compound & space group & case & method & remark & result & observed \\
\hline
Pt2CuAl3 & P-4m2 & Ge_Al defect (next to 4 Pt), 1 in 12 & r2SCAN+SOC & - & D(E) averaged from about 0.4 eV below to about 0.4 eV above EF 0.372 states/eV per atom & - \\
LaCuAu3 & Cmcm & - & r²SCAN & - & 5d-projected electron count per Au site in the occupied bands 9.7; centroid of the occupied Au 5d PDOS (EF = 0) -4.78 eV & - \\
HfZrBi4 & P2/m & - & r2SCAN+rVV10 & - & ΔHf -0.15 eV/atom & - \\
TlHgAsS3 & Cmce & - & r2SCAN+rVV10 & - & shear modulus G 12 GPa; Young's modulus 31 GPa & - \\
TaMo6 & R-3 & (11-20) surface plane, 11.8 Å film & GGA-PBEsol & - & D(E) averaged from about 0.2 eV below to about 0.2 eV above EF 0.811 states/eV per atom & - \\
BaIn2P2 & P63/mmc & - & r2SCAN+rVV10 & - & atomic volume 27.7 A^3/atom & BaIn2P2 (P21/m): volume 26.92 Å³/atom (90 K, diffraction) \\
Ra3SeO6 & R-3 & - & r²SCAN & - & distance to the convex hull 11 meV/atom; energy of cohesion 4.50 eV/atom; theoretical density 8.38 g/cm³; DFT+SOC formation energy -2.104 eV/atom & - \\
3R-indium monoselenide & - & -2% uniaxial strain along [1-100] & HSE06+D3 & - & calculated bandgap 1.36 eV & unstrained InSe (γ, R3m): band gap 1.25 eV (single crystal, 298 K, PL peak energy, exfoliated multilayer flake about 20 nm thick, photoluminescence) \\
MgCdS2 & R3m & - & GW (G0W0 from r2SCAN) & - & calculated bandgap 3.47 eV & - \\
HfSnSe2Te2 & Pm & -3% biaxial strain in the (001) plane & r2SCAN+D3(BJ) & - & atomic volume 28.3 A^3/atom & - \\
Sr3Zn2Al4 & P-6m2 & - & r²SCAN & - & optical dielectric constant (real part, 633 nm) -4.5; imaginary part of the dielectric function at 633 nm 18 & - \\
La5RhSe4 & I4/mmm & - & r2SCAN+rVV10 & - & density of states at the Fermi level 0.61 per eV per atom & - \\
AgAlS2(110) [I-42d]/MgGeP2(110) [I-42d] interface & - & - & r2SCAN+rVV10 with dielectric-dependent hybrid r2SCAN band edges & not checked against measurements & VBO (film − the substrate) -1.08 eV; CBO (film − the substrate) 0.46 eV & - \\
PrSF(001) [P4/nmm]/PtP2(100) [Pa-3] interface & - & - & r2SCAN+rVV10 & - & work of separation per unit area 1.61 J m⁻²; shortest distance across the interface 2.58 Å; interface dipole (ID) -0.95 eV & - \\
Rh3Pt7 & C2/m & - & r²SCAN & - & d ln μ/d ln V of the magnetic moment μ 7.39; bulk modulus B 240 GPa & - \\
NbPd3(112) [I4/mmm]/Pd3Sn(111) [Pm-3m] interface & - & - & r2SCAN+rVV10 & - & work of separation per unit area 3.71 J m⁻²; shortest distance across the interface 2.73 Å; CPD 0.163 eV & - \\
Ti2CAs & R-3m & (11-20) surface plane, 6.3 Å film & GGA-PBEsol & - & D(E) averaged from about 0.2 eV below to about 0.2 eV above EF 0.512 states/eV per atom & - \\
Cu8Cd4Sn3OsTe8Se8 & Imm2 & - & r2SCAN+rVV10 & - & net magnetization 0.00 μB/atom & - \\
Y6Cu23 & Fm-3m & H_i defect & r²SCAN & - & change in total magnetization of the cell upon insertion of one H atom 0.00 Bohr magnetons & - \\
Ir6SiGe & I-42m & +2.25% uniaxial strain along [001] & r²SCAN & - & atomic volume 14.1 A^3/atom & - \\
Na2LiAu3 & P6_3/mmc & Ag_Na defect, 1 in 12 & BLYP & doubtful: it includes the strain energy of another functional's geometry & substitutional energy 0.87 eV & - \\
Cd4OS3 & Pmn2_1 & N_S defect, site 4b at 0.25 0.33 0.11 & r2SCAN with HSE06 band edges & - & number of unpaired electrons in the 0 charge state 1; number of unpaired electrons in the -1 charge state 0.00 & - \\
C12H11FO4S & P-1 & - & HSE & - & calculated direct band gap 4.56 eV; calculated fundamental gap including spin–orbit effects 4.50 eV & - \\
Ti2FeNiIr2In2 & P-4m2 & - & r²SCAN & - & ⟨V_Bader⟩(Ti) 9.7 Å³; ⟨V_Bader⟩(Fe) 13.5 Å³; ⟨V_Bader⟩(Ni) 13.8 Å³; ⟨V_Bader⟩(Ir) 22.1 Å³; ⟨V_Bader⟩(In) 15.1 Å³ & - \\
Bi6GeTe10 & R-3m & holes & r2SCAN with spin–orbit coupling & The undoped crystal's own electrons and holes change the coefficient by 10 μV/K or more up to 10¹⁹ per cm³ at 300 K, up to 10²⁰ at 600 K and up to 10²⁰ at 900 K, and the second set's often at heavier doping and lower temperature too. Those values, of which some even have their sign reversed, hang on the gap, and on giving electrons and holes the same relaxation time. r2SCAN usually makes a gap too narrow. HSE06 gives these bands a gap of 0.02 eV & thermopower S with 1e+18 carriers/cm³ at 300 K 42 uV/K; thermopower S with 1e+19 carriers/cm³ at 300 K 213 uV/K; thermopower S with 1e+20 carriers/cm³ at 300 K 121 uV/K; thermopower S with 1e+21 carriers/cm³ at 300 K 12 uV/K & - \\
lithium tungstate-IV & - & - & r²SCAN & - & conduction-band effective mass 6.60 m_e & - \\
Na3Co(AsO4)(CO3) & P21 & - & r2SCAN+U & - & 3d-projected electron count per Co site in the occupied bands 7.2; band center ε_3d − E_VBM of occupied Co states -2.29 eV; 2p-projected electron count per C site in the occupied bands 1.4; band center ε_2p − E_VBM of occupied C states -6.30 eV; 4s-projected electron count per As site in the occupied bands 0.5; band center ε_4s − E_VBM of occupied As states -8.90 eV & - \\
Mn3FeS6 & R-3 & Ni_Mn defect (site 1 of 2), 1 in 9 & r²SCAN & doubtful & D(E) averaged from about 0.4 eV below to about 0.4 eV above EF 0.500 states/eV per atom; spin polarization P close to the Fermi level 24.80 %; total magnetic moment per cell 37.73 Bohr magnetons; largest on-site spin moment 4.015 Bohr magnetons & - \\
Pt2Cu & Pnma & - & r²SCAN & - & net magnetization 0.00 μB/atom & - \\
Cs2Pd3(P2O7)2 & Cmc2_1 & - & r2SCAN shifted to the HSE06 gap & - & a-axis refractive index at 589 nm 1.78; b-axis refractive index at 589 nm 1.72; refractive index along the c axis at 589 nm 1.73 & - \\
Im-3m Li(110) on Cmcm CaAg(010), fit 3 & - & - & r2SCAN+rVV10 & - & work of separation per unit area 0.920 J m⁻²; shortest distance across the interface 2.84 Å; CPD 0.486 eV & - \\
NiAs-type palladium antimonide & - & (10-11) surface plane, Sb termination above Pd and, on the other side, Pd termination above Sb & r²SCAN & - & mean E_surf 0.83 J m⁻²; azimuthally averaged mean surface stress (tensile > 0) 0.5 N/m & - \\